DFT results

CdAgCu (I4mm) was studied in PBEsol, where its mean atomic volume equals 15.8 Å³ per atom.

Measurements on Cd2GeO4 (Pnma) find a volume of 13.54 Å³/atom (diffraction). Cd₂GeO₄ (C2/m, #12) was studied in LDA, where its mean atomic volume equals 11.5 Å³ per atom.